DFT results

We ran r2SCAN+U on NiCeRbF₆ [P3̄1c] and found that its nickel 3d occupation number per atom is 8.1, its nickel 3d band centre (filled states only, valence band top at zero) is -4.43 eV, its fluorine 2p occupation number per atom is 5.6 and its fluorine 2p band centre (filled states only, valence band top at zero) is -5.41 eV.
When ordered CuIn₀.₅Ga₀.₅Se₂ [I4̄2m] is calculated with DFT-r2SCAN, the pressure coefficient of the band gap dE_g/dP is 49.3 meV/GPa, the theoretical volume deformation potential of the band gap aV is -3.24 eV, the theoretical logarithmic volume derivative of the minimum direct bandgap is -3.24 eV and the B is 65.7 GPa.
When a Ba dopant on a Rb site (site 3 of 3) in ordered Rb₁.₅K₀.₅ZnGe [Pm] (1 of 12 replaced) is calculated with AM05 (remark: doubtful: it includes the strain energy of another functional's geometry), the substitution energy is -0.37 eV.
We ran DFT-r2SCAN on TaZr₃Hf₂N₆ [C2/m] and found that its Hf 5d partial density of states at the Fermi level per eV per Hf atom is 0.38, its Zr 4d partial density of states at the Fermi level per eV per Zr atom is 0.60, its Ta 5d partial density of states at the Fermi level per eV per Ta atom is 0.78 and its N 2p partial density of states at the Fermi level per eV per N atom is 0.12.
When TaNi4Pt [F-43m] is calculated with DFT-r2SCAN, the saturation magnetization is 0.14 T and the DOS spin polarization at EF is -13 %.
We ran DFT-r2SCAN on the complex formed by a Sc dopant on a Hf site and a W dopant on a Hf site in ordered Hf₀.₅Zr₀.₅O₂ [Pc] (ordered arrangement of the alloy atoms) (remark: some electrons of Sc_Hf–W_Hf(-4) may be the host's own; some electrons of W_Hf(-3) may be the host's own) and found that its Eb ((Sc_Hf–W_Hf)⁴⁻ formed from Sc_Hf⁻ + W_Hf³⁻, positive means attraction) is -0.27 eV.
We ran r2SCAN+D3(BJ) on a sheet of ordered InTe₀.₅Se₀.₅ [P6₃mc] (2L) and found that its cleavage energy is 0.25 J m-2.
We ran r2SCAN+rVV10 on YNa₂SbTe₄ [P2/m] and found that its energy offset between the first and second valence bands is 0.82 eV.
When SnSr₁₀RbSb₉ [Cc] is calculated with Boltzmann equation in r2SCAN+rVV10, the relative coherence contribution to the lattice thermal conductivity at room temperature (dispersion-corrected r2SCAN) is 41 % and the mean phonon Γ/ω (r2SCAN+vdW, 300 K) is 2.7 %.
When AlNi₄Si [C2/m] is calculated with DFT-r2SCAN, the aluminum electric field gradient (Vzz) is 0.63 ×10²¹ V/m², the asymmetry parameter of the electric field gradient at Al is 0.06, the Al quadrupolar coupling constant CQ (absolute value) is 2.25 MHz, the Al NQR frequency ν_NQR (highest line) is 0.674 MHz, the silicon electric field gradient (Vzz) is -1.22 ×10²¹ V/m² and the asymmetry parameter of the electric field gradient at Si is 0.80.
When BiRuNaSbO₆ [R3] ((0001) in-plane biaxial strain of +1.2%) is calculated with DFT-r2SCAN, the mean density of states in a window of roughly ±0.2 eV centred on EF is 0.434 states/eV per atom, the spin polarization near EF is -100 %, the largest local spin magnetic moment μ_spin is 0.825 μB, the strain-induced change in total energy is 2.979 meV atom⁻¹ and the mean biaxial stress (tension positive) is 3.003 GPa.
When Y₃PS₂ [Immm] is calculated with DFT-r2SCAN, the ΔHf is -2.19 eV/atom.
We ran DFT-r2SCAN on AuCu/InGaP₂(110) and found that its γ_int is 0.71 J m-2.
We ran r2SCAN+rVV10 on C₈H₁₅ClN₂O [P1̄] and found that its Cl quadrupolar coupling constant CQ (absolute value) is 1.09 MHz and its Cl NQR frequency ν_NQR (highest line) is 0.599 MHz.
We ran DFT-r2SCAN on the (110) surface plane of Tm₂O₃ (thulium oxide) [Ia3̄] (terminated by Tm over 3 O and, on the other side, terminated by TmO₂ over O, 2 Tm, O, TmO₂, Tm, 3 O, 2 Tm, 3 O, Tm, TmO₂, O, 2 Tm, O, TmO₂, Tm and 3 O) and found that its surface energy averaged over both terminations is 1.49 J m-2, its E − E_VBM of occupied surface states is 0.44 eV, its depth of empty surface states below the conduction band minimum is 0.75 eV and its mean tensile surface stress τ (in-plane average) is 0.3 N/m.
We ran r2SCAN+rVV10 on spinel cadmium aluminate ([110]–[001] shear strain: +4.5%) and found that its theoretical energy gap is 3.18 eV.
When NbAs₂ (niobium diarsenide) [C2/m] ((001) in-plane biaxial strain of -1.2%) is calculated with DFT-HSE06, the atomic volume is 17.4 A^3/atom. Experiment gives unstrained NbAs2 (C2/m) a volume of 18.01 Å³/atom (295 K, diffraction).
When Zn₅Sr [P6/mmm] (lattice parameters set to SrPt₅ values) is calculated with r2SCAN-L, the mean density of states in a window of roughly ±0.2 eV centred on EF is 0.382 states/eV per atom.
When PdTa [P4/nmm] (-0.8% [100] uniaxial strain) is calculated with SevenNet-0 (machine-learned potential), the lowest zone-centre optic mode frequency (negative when imaginary) is 85.79 cm^-1.
When Sn substituting for Ga in InGa2Al2P5 [I-4m2] (1 in 6) is calculated with TM (remark: doubtful: it includes the strain energy of another functional's geometry), the substitution energy is 1.62 eV.
When Pd₉Mn₂Nb [P4/mmm] is calculated with DFT-r2SCAN, the Mn quadrupolar coupling constant CQ (absolute value) is 4.08 MHz and the Mn NQR frequency ν_NQR (highest line) is 1.22 MHz.
When CuPd₁₄Ti [P4/mmm] is calculated with DFT-r2SCAN, the Ti 3d partial density of states at the Fermi level per eV per Ti atom is 0.26, the Pd 4d partial density of states at the Fermi level per eV per Pd atom is 1.06 and the Cu 3d partial density of states at the Fermi level per eV per Cu atom is 0.16.
When MnCuSe₄ [P2₁/c] is calculated with DFT-HSE06, the theoretical energy gap is 0.00 eV.
We ran r2SCAN+rVV10 shifted to the HSE06 gap on NbTl₂I₄Br₂ [C2/m] and found that its long-wavelength index of refraction is 2.43, its high-frequency dielectric constant is 5.92, its refractive index at a wavelength of 589 nm is 2.71, its birefringence Δn at long wavelengths is 0.095, its birefringence at 589 nm is 0.163 and its direct optical absorption onset E_onset at 1 μm⁻¹ is 1.62 eV.
When HfCs₂I₅Cl [I4mm] is calculated with r2SCAN+rVV10 shifted to the HSE06 gap, the refractive index at 589 nm (E ⊥ c) is 2.15 and the nc(589 nm) is 2.08.
When Ag₄PdMg₅ [P4/mmm] is calculated with DFT-r2SCAN, the energy below which phonons contribute half of the electrical resistivity at 77 K is 9.2 meV.
We ran DFT-HSE06 on the (112̄0) surface plane of ordered Sn₀.₄Ge₀.₆Se₀.₄Te₀.₆ [R3m] (6.3 Å thick film) and found that its theoretical energy gap is 1.00 eV.
When ordered Sc₀.₄In₀.₂Ga₀.₄N [R3m] (at 3 gigapascals) is calculated with DFT-r2SCAN, the atomic volume is 10.8 A^3/atom.
We ran DFT-r2SCAN on PtRh₇ [Fm3̄m] and found that its N(EF) with SOC is 1.28 per eV per atom and its atomization energy per atom with SOC is 5.25 eV/atom.
When CdK₂Br₂Cl₂ [C2/m] (-2.25% biaxial strain parallel to (001), zero out-of-plane strain) is calculated with DFT-r2SCAN, the theoretical energy gap is 3.98 eV.
We ran DFT-r2SCAN on CrNi2Pd [P4/mmm] and found that its μ_Ni is 0.39 μB and its μ_Pd is 0.07 μB.
We ran DFT-r2SCAN on Zn₃Au₂Ag [Cmmm] and found that its atomic volume is 15.6 A^3/atom.